Q: What does r²SCAN+rVV10 give for SBr4 [Ama2]?
A: The average S Bader charge is 0.21 e and the average Br Bader charge is -0.05 e.

Q: What does r2SCAN meta-GGA give for orthorhombic perovskite lanthanum vanadite?
A: The cell volume per atom is 12 Å³ per atom.
In experiments on it, the volume is 12.08 Å³/atom (diffraction).